Measured properties

composition & method & unit cell volume \\
\hline
Fe2P (P-62m, Z = 3, diffraction) & experiment & 103.1 Å³, or 11.46 Å³ per atom \\
Sb2Te3 (R-3m, hexagonal axes, Z = 3) & experiment & 478.4 Å³, or 31.89 Å³ per atom \\
Hf3N2 (ε, R-3m, hexagonal axes, Z = 3, X-ray powder diffraction) & experiment & 207 Å³, or 13.80 Å³ per atom \\
C (Fd-3m, 8 atoms per cell, 283 K, diffraction) & experiment & 45.37 Å³, or 5.67 Å³ per atom \\